DFT results

At the HSE06 level, B$_{2}$O$_{6}$S (space group C2, monoclinic) shows a calculated min. direct gap of 8.70 eV.

At the HSE06 level, 2H β-copper(I) thiocyanate shows a calculated min. direct gap of 3.66 eV. In experiments on CuSCN (rhombohedral beta-CuSCN, R3m), the smallest direct gap is 3.84 eV (film, UV-vis absorption).

At the r2SCANh level, Ba2(SeO3)(SeO4) (space group Pmc21) shows a calculated min. direct gap of 5.28 eV and a density of 4.84 g cm⁻³.

At the r2SCAN+rVV10 level, CoRb$_{2}$S$_{4}$V (space group Fddd, orthorhombic) shows a calculated min. direct gap of 0.71 eV.

At the HSE06 level, P$_{2}$Sn$_{2}$Sr (space group P$\bar{3}$m1, trigonal) shows a calculated min. direct gap of 0.68 eV and a density of 4.63 g cm⁻³.

According to r2SCAN+U, CuMn2F6 (space group Cc) has a calculated min. direct gap of 1.34 eV.

According to HSE06, AcZn3N3 (space group P63/mmc) has a calculated min. direct gap of 1.52 eV and a density of 7.88 g cm⁻³.

According to r2SCAN, K2FeO4 (space group Pnma) has a calculated min. direct gap of 1.81 eV.

At the HSE06 level, Au$_{2}$Cl$_{2}$I$_{2}$Pt (space group P$\bar{1}$, triclinic) shows a calculated min. direct gap of 2.62 eV.

At the r2SCANh level, Lu$_{4}$O$_{9}$Sr$_{3}$ (space group C2/m, monoclinic) shows a calculated min. direct gap of 4.36 eV, a density of 7.95 g cm⁻³ and a decomposition energy (negative if stable) of 42 meV atom⁻¹.

At the HSE06 level, A-type yttria shows a calculated min. direct gap of 6.08 eV, a density of 5.57 g cm⁻³ and a decomposition energy (negative if stable) of 72 meV atom⁻¹. As measured, Y2O3 (cubic bixbyite, Ia-3) has an optical gap of 5.71 eV (powder, diffuse reflectance). As measured, Y2O3 (cubic, Ia-3) has a density of 5.03 g/cm³ (theoretical density).

At the HSE06 level, FH$_{2}$O$_{2}$Y (space group P$\bar{1}$, triclinic) shows a calculated min. direct gap of 7.06 eV.

At the HSE06 level, BaGaOSb (space group Cmcm, orthorhombic) shows a calculated min. direct gap of 0.49 eV and a bandgap calculated with spin–orbit coupling (SOC) of 0.45 eV.

At the HSE06 level, Pb$_{9}$Rb$_{4}$ (space group I4mm, tetragonal) shows a calculated min. direct gap of 1.33 eV.

According to r2SCAN+rVV10, Ca$_{8}$Mn$_{2}$S$_{7}$Se$_{3}$ (space group R$\bar{3}$m, rhombohedral) has a calculated min. direct gap of 1.93 eV.

According to HSE06, 1T-tin disulfide has a calculated min. direct gap of 2.61 eV. Experimentally, it has a smallest direct gap of 2.88 eV (CdI2 type, single crystal, forbidden direct transitions, optical absorption).

At the r2SCAN level, BaS$_{6}$SnZr$_{2}$ (space group Pmc2$_{1}$, orthorhombic) shows a calculated min. direct gap of 1.08 eV.

According to HSE06, FIn$_{3}$O$_{4}$ (space group C2/m, monoclinic) has a calculated min. direct gap of 2.93 eV.

At the r2SCAN level, brannerite-type zinc metavanadate shows a calculated min. direct gap of 2.66 eV. In experiments on ZnV2O6 (C2/m), the smallest direct gap is 2.6 eV (powder, diffuse reflectance).

At the HSE06 level, boron monosulfide (space group I4/m, tetragonal) shows a calculated min. direct gap of 3.30 eV.

According to HSE06, NaSe$_{2}$Sm (space group R3m, rhombohedral) (remark: 4f levels left out) has a calculated min. direct gap of 3.24 eV.

According to HSE06, tantalum dioxybromide (space group Cmcm, orthorhombic) has a calculated min. direct gap of 2.90 eV.

At the r2SCAN+D4 level, tellurite (tellurium dioxide) shows a calculated min. direct gap of 2.63 eV. In experiments on TeO2 (Pbca), the optical gap is 3.7 eV (optical absorption).

At the HSE06 level, Y7ScO12 (space group I212121) shows a calculated min. direct gap of 5.75 eV.